Computed values

With HSE06+D3, we obtain for S6 Sb1 Sc1 Sn2 (space group Pmn2₁, No. 31) a volume of 22.1 Å³ per atom. With PET-OMAD-S (machine-learned potential), we obtain for Au3 P1 S4 (space group P4̄3m, No. 215) a volume of 20.4 Å³ per atom. Calculations on Cd1 Mg2 Se3 (space group Cc, No. 9) with a model fitted to full electron-phonon transport (PBEsol, on bands fitted to HSE06's, with spin-orbit coupling) yield a best power factor with holes, as a mean over directions, by a model fitted to full matrix elements of 6.7 μW/(cm K²). Calculations on Sc on Hf's site in Hf3O3N2 (space group Cmcm) with derived from HSE06, and from the study of a defect (r²SCAN, against HSE06's band edges) yield a distance of the dopant's acceptor level from the nearer band edge of 0.62 eV. Calculations on p-type carriers in As4 Mg1 Si2 Zn1 (space group I4̄, No. 82) with r²SCAN+SOC yield a highest power factor over relaxation time (300 K) of 10 ×10¹⁰ W/(m K² s), a highest power factor over relaxation time (600 K) of 36 ×10¹⁰ W/(m K² s) and a highest power factor over relaxation time (900 K) of 62 ×10¹⁰ W/(m K² s). Calculations on C2 Fe1 O6 Zn1 (space group P1̄, No. 2) (at 300 K) with r²SCAN+U yield a lattice thermal conductivity (a) of 5.7 W/(m K), a lattice thermal conductivity (b) of 5.8 W/(m K) and a lattice thermal conductivity (c) of 5.3 W/(m K). Calculations on Ba2 Cu1 F2 O2 (space group I4/mmm, No. 139) with HSE06 hybrid DFT yield an elastic constant C33 of 133.2 GPa, an elastic constant C44 of 25.80 GPa, a Poisson's ratio (Hill average) of 0.300, a longitudinal speed of sound in a polycrystal of 4.738 km/s, a transverse speed of sound in a polycrystal of 2.532 km/s and an elastic Debye temperature of 333.8 K. Calculations on Ag1 As3 Rb2 Se6 (space group P2₁/c, No. 14) with r²SCAN+rVV10 with HSE06 band edges (remark: only lower bounds) yield a p type limit above valence band of -0.07 eV and a n type limit below conduction band of 0.64 eV. With PET-MAD-S 1.6 (machine-learned potential), we obtain for Al3 Sn1 Zn2 (space group P4/mmm, No. 123) (remark: without LO-TO splitting) a top optical phonon of 232 cm⁻¹. With r²SCAN+rVV10, we obtain for K1 Na1 Np1 Se3 (space group P2₁/m, No. 11) a cohesive energy of 4.06 eV/atom, a density of 5.28 g/cm³ and a formation energy with spin-orbit coupling of -1.546 eV/atom. Calculations on negative charge carriers (e⁻) in Hg2 Mg1 Se3 (space group Imm2, No. 44) with r²SCAN+SOC (remark: The undoped crystal's own electrons and holes change the coefficient by 10 μV/K or more up to 10¹⁸ per cm³ at 900 K, and the second set's often at heavier doping and lower temperature too. Those values hang on the gap, and on giving electrons and holes the same relaxation time. r2SCAN usually makes a gap too narrow. HSE06 gives these bands a gap of 0.88 eV) yield a highest power factor over relaxation time (300 K) of 0.97 ×10¹⁰ W/(m K² s), a highest power factor over relaxation time (600 K) of 2.7 ×10¹⁰ W/(m K² s) and a highest power factor over relaxation time (900 K) of 5.1 ×10¹⁰ W/(m K² s). With r²SCAN with HSE06 band edges, we obtain for the Cr_Y defect in F1 O3 Se1 Y1 (space group P2₁/m, No. 11) an emission width at 300 K (hole capture at charge -1) of 0.73 eV. With r2SCAN meta-GGA, we obtain for O5 Sc2 Sr2 (space group Pnma, No. 62) a density of 4.76 g/cm³ and a cohesive energy of 6.17 eV/atom. Calculations on Ag4 Bi3 In1 S8 (space group R3̄m, No. 166) with HSE06+SOC yield a undoped Seebeck coefficient (a, 300 K) of 29 μV/K, a undoped Seebeck coefficient (a, 600 K) of 22 μV/K, a undoped Seebeck coefficient (a, 900 K) of 23 μV/K, a undoped Seebeck coefficient (c, 300 K) of 11 μV/K, a undoped Seebeck coefficient (c, 600 K) of 24 μV/K and a undoped Seebeck coefficient (c, 900 K) of 28 μV/K. With r²SCAN+rVV10, we obtain for Ca3SbP (space group Pmma) a field gradient Vzz (Sb) of 9.05 ×10²¹ V/m², a field gradient's asymmetry (Sb) of 0.92, a quadrupole coupling size (Sb) of 119 MHz, a highest NQR line (Sb) of 31.8 MHz, a field gradient Vzz (P) of -3.70 ×10²¹ V/m² and a field gradient's asymmetry (P) of 0.76. Calculations on Cu2 Ti1 Zr3 (space group P4/mmm, No. 123) with r2SCAN meta-GGA yield a field gradient Vzz (Ti) of 1.12 ×10²¹ V/m², a field gradient's asymmetry (Ti) of 0.00, a quadrupole coupling size (Ti) of 6.70 MHz, a highest NQR line (Ti) of 1.44 MHz, a field gradient Vzz (Cu) of -1.40 ×10²¹ V/m² and a field gradient's asymmetry (Cu) of 0.00. Calculations on Al1 Ni1 V3 (space group P2₁/m, No. 11) with r2SCAN meta-GGA yield a field gradient Vzz (Ni) of -0.22 ×10²¹ V/m², a field gradient's asymmetry (Ni) of 0.47, a quadrupole coupling size (Ni) of 0.868 MHz, a highest NQR line (Ni) of 0.450 MHz, a field gradient Vzz (Al) of -0.17 ×10²¹ V/m² and a field gradient's asymmetry (Al) of 0.95. Calculations on Ag1 Ba4 F4 Na3 Te4 (space group P4̄2m, No. 111) with HSE06 hybrid DFT yield a computed band gap with spin-orbit coupling of 2.91 eV. With r2SCAN meta-GGA, we obtain for Ag1 La1 Sb2 (space group P4/nmm, No. 129) a plasma energy (a) of 5.5 eV and a plasma energy (c) of 0.94 eV. When Ag1 La1 Sb2 (P4/nmm) is measured, the plasma energy is 5.01 eV (single crystal, in the basal plane, 295 K, reflectivity). With r2SCAN meta-GGA, we obtain for Ag3 Ca2 O6 Ta1 (space group C2/m, No. 12) (at 600 K) a median free path (heat carriers) of 9.2 nm, a median speed (heat carriers) of 2.6 km/s and a median lifetime (heat carriers) of 3.8 ps. Calculations on electrons in Mg2Si (space group Fm-3m) with r²SCAN+SOC (remark: The undoped crystal's own electrons and holes change the coefficient by 10 μV/K or more up to 10¹⁹ per cm³ at 600 K and up to 10¹⁹ at 900 K, and the second set's often at heavier doping and lower temperature too. Those values hang on the gap, and on giving electrons and holes the same relaxation time. r2SCAN usually makes a gap too narrow. HSE06 gives these bands a gap of 0.55 eV) yield a Seebeck coefficient at 300 K (doping 1e+18 per cm³) of -430 μV/K, a Seebeck coefficient at 300 K (doping 1e+19 per cm³) of -240 μV/K, a Seebeck coefficient at 300 K (doping 1e+20 per cm³) of -94 μV/K and a Seebeck coefficient at 300 K (doping 1e+21 per cm³) of -42 μV/K. With r²SCAN+SOC, we obtain for electrons in orthorhombic SrPbO3 (space group Pnma) (remark: The undoped crystal's own electrons and holes change the coefficient by 10 μV/K or more up to 10¹⁸ per cm³ at 900 K, and the second set's often at heavier doping and lower temperature too. Those values hang on the gap, and on giving electrons and holes the same relaxation time. r2SCAN usually makes a gap too narrow) a Seebeck coefficient at 600 K (doping 1e+18 per cm³) of -516 μV/K, a Seebeck coefficient at 600 K (doping 1e+19 per cm³) of -320 μV/K and a Seebeck coefficient at 600 K (doping 1e+20 per cm³) of -142 μV/K. Calculations on Cr2 S4 Ti1 (space group C2/m, No. 12) with r2SCAN meta-GGA yield an electrons per atom (filled shells, Cr 3d) of 4.7, a band centre from the Fermi level (filled shells, Cr 3d) of -3.10 eV, an electrons per atom (filled shells, Ti 3d) of 2.8, a band centre from the Fermi level (filled shells, Ti 3d) of -2.52 eV, an electrons per atom (filled shells, S 3p) of 4.7 and a band centre from the Fermi level (filled shells, S 3p) of -4.37 eV. With r²SCAN+rVV10, we obtain for Cs3Np3ZrS8 (space group R-3m) an energy of formation of -1.92 eV per atom. Calculations on Cd2 In1 La4 Tl1 (space group R3̄m, No. 166) with r2SCAN meta-GGA yield a states at the Fermi level per eV per atom of its element (La 5d) of 0.76, a states at the Fermi level per eV per atom of its element (La 4f) of 0.068, a states at the Fermi level per eV per atom of its element (Cd 4d) of 0.006, a states at the Fermi level per eV per atom of its element (Tl 6s) of 0.031, a states at the Fermi level per eV per atom of its element (Tl 6p) of 0.14 and a states at the Fermi level per eV per atom of its element (In 5s) of 0.035. With r²SCAN+U, we obtain for Mg4W2O9 (space group C2/c) an other spins edge below the valence band top of 2.67 eV and an other spins edge above the conduction band bottom of 0.40 eV. Calculations on Br6 Cu1 Ir1 Rb1 (space group C2, No. 5) with r²SCAN+rVV10 shifted to the HSE06 gap yield a computed onset above band gap of 0.06 eV, a direct absorption at 589 nm of 11 per μm and an efficiency of an ideal solar cell 0.5 μm thick by direct absorption of 27.5 %. With r²SCAN with HSE06 band edges, we obtain for Ti on Nb's site in CsNbB2O6 (space group Pmn21) a transition level above valence band (+2/+1) of 0.76 eV, a transition level below conduction band (+2/+1) of 4.06 eV, a transition level above valence band (+1/0) of 1.43 eV and a transition level below conduction band (+1/0) of 3.38 eV. With r²SCAN+rVV10, we obtain for Rh1 Te5 Y6 (space group C2/m, No. 12) an elastic constant (C46) of 10.7 GPa. Calculations on Pt3 Ti5 (space group Cmmm, No. 65) with vdW-DF3-opt2 yield a computed band gap of 0.00 eV. Calculations on Hf4 Rh1 Zr1 (space group P4/mmm, No. 123) (+1% uniaxial strain along [001]) with r2SCAN meta-GGA yield a density of states within about 0.2 eV of the Fermi level of 0.921 states/eV per atom, an energy relative to the unstrained cell of 0.354 meV/atom and a uniaxial stress, positive in tension of 0.786 GPa. Calculations on Cr₂SiO₄ (chromium(II) orthosilicate) (space group Fddd, No. 70) (at 600 K) with r²SCAN+U yield a median free path (heat carriers) of 17 nm, a median speed (heat carriers) of 3.5 km/s and a median lifetime (heat carriers) of 4.2 ps.